## TaRu (Pm-3m, 2 atoms per cell, diffraction)
Measured results
volume of the conventional unit cell: 32.37 Å³, or 16.19 Å³ per atom

## NaCaPO4 (Pna21, Z = 12, diffraction)
Measured results
volume of the conventional unit cell: 1011 Å³, or 12.04 Å³ per atom

## GdCu2 (orthorhombic, distorted AlB2-type, Imma, 12 atoms per cell, diffraction)
Measured results
volume of the conventional unit cell: 217.2 Å³, or 18.10 Å³ per atom

## Al3Zr (L12 (Cu3Au type), Pm-3m, Z = 1, metastable phase)
Measured results
volume of the conventional unit cell: 66.43 Å³, or 16.61 Å³ per atom

## Tm5Rh2In4 (Pbam, 22 atoms per cell, 295 K, powder X-ray Rietveld refinement)
Measured results
volume of the conventional unit cell: 502.6 Å³, or 22.84 Å³ per atom

## Ag2H4C4SO4 (P21/c, Z = 4, 296 K, diffraction)
Measured results
volume of the conventional unit cell: 678 Å³, or 11.30 Å³ per atom

## LaCrO3 (orthorhombic perovskite, Pnma, Z = 4, 300 K, Pnma setting, powder XRD)
Measured results
volume of the conventional unit cell: 234.6 Å³, or 11.73 Å³ per atom

## Ba2Nb2TeO10 (Pbca, 60 atoms per cell, diffraction)
Measured results
volume of the conventional unit cell: 894.3 Å³, or 14.90 Å³ per atom